Calculated properties

## CuSi2P3 (Cc)
GW (G0W0 from r²SCAN) results
quasiparticle weight at the valence band maximum: 0.75
quasi-particle pole strength at the conduction band bottom: 0.78

## Ca$_2$Mn$_3$O$_8$ (C2/m)
r²SCAN+U results
cell volume per atom: 11.5 Å³ per atom
experimental value: volume 11.53 Å³/atom (diffraction)

## CsGa$_3$(SeO$_3$)$_2$F$_6$ (P6$_3$mc)
DFT (r2SCAN) results
dE_g/dP: -13.9 meV/GPa
calculated volumetric deformation potential of the energy gap: 0.44 eV
calculated logarithmic volume derivative of the minimum direct bandgap: -1.15 eV
bulk modulus (K): 31.8 GPa

## C2H2F3NO (P212121)
r²SCAN+rVV10 results
CBM effective mass: 13.00 m_e

## TlSrSeI (R3m)
r²SCAN+rVV10 shifted to the HSE06 gap results
direct optical absorption onset E$_{onset}$ at 1 μm⁻¹: 3.36 eV
calculated absorption onset relative to the band gap: 0.24 eV
direct optical absorption onset E$_{onset}$ at 10 μm⁻¹: 3.77 eV
linear absorption coefficient (direct transitions, 589 nm): 0.00 per μm
ideal PCE at 0.5 μm absorber thickness (direct transitions only): 2.1 %

## LiAlO$_2$ (Pmmn)
DFT (r2SCAN) results
incompressibility: 159 GPa

## Mn$_3$RhAs$_4$ (P2/m)
DFT (r2SCAN) results
theoretical density: 6.81 g/cm³
energy above the convex hull of competing phases: 47 meV per atom
cohesive energy of the solid: 3.76 eV/atom
N(E$_F$): 0.34 per eV per atom

## Fe$_2$Pt$_3$ (Fdd2)
hybrid DFT (HSE06) results
calculated electronic band gap: 0.00 eV

## ErSb2O4Cl (P4/mmm)
DFT (r2SCAN) results
electron density-of-states effective mass: 0.29 m_e
CB effective density of states at room temperature: 3.9e+18 cm^-3
energy separation to the next conduction band: 2.06 eV
hole mass: 0.82 m_e
m*$_{DOS}$,h: 1.4 m_e
effective DOS N$_v$ (T = 300 K): 4.4e+19 cm^-3

## SrMnSn (P4/nmm)
DFT (r2SCAN) results
T$_{CW}$: -1080 K

## MgScNO (Pbcm), 1.5 GPa
PET-MAD-S 1.6 (machine-learned potential) results
cell volume per atom: 12.1 Å³ per atom

## PHF$_4$ (P2$_1$/c)
hybrid DFT (HSE06) results
calculated electronic band gap: 9.56 eV

## B in place of Si at the interface of TiSi(001) on Si(111), 1.95×10¹⁴ per cm²
hybrid DFT (HSE06) results
remark: another sort of site lies lower; the contact is strongly strained; the reference site may not be converged; a lone dopant may differ; an idealized interface; the same calculation in r2SCAN failed its lab check
energy of segregation from the silicon interior to the interface: -0.87 eV
segregation energy E$_{seg}$ from the TiSi interior: -0.74 eV
ΔE for impurity transfer (bulk Si → bulk TiSi): -0.13 eV

## LiNbTe$_2$ (P6$_3$/mmc)
LAK results
cell volume per atom: 24.1 Å³ per atom

## ZrGa$_2$Ge (I4/mmm)
DFT (r2SCAN) results
remark: metallic, and in good metals electrons carry most of the heat
electronic thermal conductivity κ$_e$ at room temperature estimated using the Wiedemann-Franz law: 23 W/m·K
B/G ratio: 2.71
longitudinal sound velocity v$_L$: 4.60 km/s
S-wave velocity V$_S$: 2.29 km/s
Debye sound velocity v$_D$: 2.57 km/s
Debye temperature: 295 K
minimum lattice contribution to the thermal conductivity: 0.76 W/m·K

## KSrUCl$_6$ (P$\bar{3}$1c)
r²SCAN+U results
number of electrons in occupied 3p states per K atom: 6.0
centre of gravity of the occupied K 3p states with respect to the top of the valence band: -14.16 eV
number of electrons in occupied 6d states per U atom: 1.6
number of electrons in occupied 5f states per U atom: 3.2
centre of gravity of the occupied U 5f states with respect to the top of the valence band: -0.06 eV
number of electrons in occupied 3p states per Cl atom: 5.6

## PbNiIO$_6$ (P312)
DFT (r2SCAN) results
E$_{hull}$: 0.0 meV per atom
cohesive energy of the solid: 3.65 eV/atom
theoretical density: 6.64 g/cm³
DFT+SOC formation energy: -0.737 eV/atom

## Zn$_4$V$_2$O$_9$(0 0 1) surface (P2$_1$), outermost layer 2 O (out of 3 O), subsurface O, V, a half layer of V, O, ZnO, O (out of 3 O) and 2 O, from the bulk band edges
DFT (r2SCAN) results
VBM depth below vacuum: 9.04 eV

## RbZnScBr$_6$ (P312)
r²SCAN+rVV10 results
m$_e$* (∥ ab): 1.5 m_e
electron effective mass along c: 18 m_e

## Y$_5$Rh$_2$Pd (Fmmm)
r²SCAN+SOC results
average DOS within approximately ±0.4 eV of the Fermi level: 0.804 states/eV per atom

## Zn2BeO3 (Imm2)
hybrid DFT (HSE06) results
net spin moment: 0.00 Bohr magnetons per atom

## ordered Sc$_{0.75}$In$_{0.25}$N (Pm$\bar{3}$m), 2.5 GPa
DFT (r2SCAN) results
cell parameter a: 4.535 Å
theoretical density: 5.441 g/cm³
average nearest-neighbor distance: 2.268 Å
min. Sc–1NN distance: 2.268 Å
maximum first-shell bond length around scandium: 2.268 Å
volume change: -1.205 %

## MgPtF6 (C2/m)
r²SCAN + SOC results
valence-band spin splitting: 0.00 meV
k-linear spin-splitting coefficient of the valence band: 0.00 eV Å
conduction-band spin splitting: 0.00 meV
conduction band spin splitting parameter α$_c$: 0.00 eV Å

## In$_6$WO$_{12}$ (R$\bar{3}$), Mg on the In site (Mg$_{\mathrm{In}}$), in the growth environment that most promotes this defect
r²SCAN with HSE06 band edges results
energy of formation for net charge +2 with the electron chemical potential at the VBM: -0.38 eV
energy of formation for net charge -1 with the electron chemical potential at the VBM: 3.35 eV

## Cu$_2$TiTe$_3$ (P2$_1$/m)
rVV10 results
average DOS within approximately ±0.4 eV of the Fermi level: 0.370 states/eV per atom
shear modulus (VRH average): 14.74 GPa
VRH Young's modulus: 37.90 GPa
ν$_H$: 0.286

## Ni3Bi2S2 (R-3m)
DFT (r2SCAN) results
first-neighbor distance r(Ni–S): 2.16 Å
first-neighbor distance r(Ni–Bi): 2.73 Å

## C$_{26}$H$_{16}$N$_4$O$_4$ (P$\bar{1}$)
r²SCAN+rVV10 results
formation energy: -0.14 eV/atom

## GaAl$_2$N$_2$P (Cm), (100) plane strained biaxially by -1.2%
DFT (r2SCAN) results
cell volume per atom: 13.2 Å³ per atom

## Na$_3$PtIn$_3$O$_8$ (R$\bar{3}$m)
DFT (r2SCAN) results
incompressibility: 94 GPa

## KGd$_2$CuMo$_4$O$_{16}$ (C2/c)
DFT (r2SCAN) results
B/G ratio: 1.97
longitudinal sound velocity v$_L$: 4.26 km/s
S-wave velocity V$_S$: 2.34 km/s
Debye sound velocity v$_D$: 2.61 km/s
Debye temperature: 326 K
minimum lattice contribution to the thermal conductivity: 0.88 W/m·K

## Cu$_2$SnSe$_2$Te (Imm2)
PET-MAD-S 1.6 (machine-learned potential) results
cell volume per atom: 25.0 Å³ per atom

## CuFeRh4Se8 (F-43m)
r²SCAN + SOC results
orbital magnetic moment of iron with spins along [1 $\bar{1}$ 1]: 0.085 Bohr magnetons
orbital magnetic moment of rhodium with spins along [1 $\bar{1}$ 1]: 0.000 Bohr magnetons
orbital magnetic moment of iron with spins along [110]: 0.091 Bohr magnetons
orbital magnetic moment of rhodium with spins along [110]: 0.003 Bohr magnetons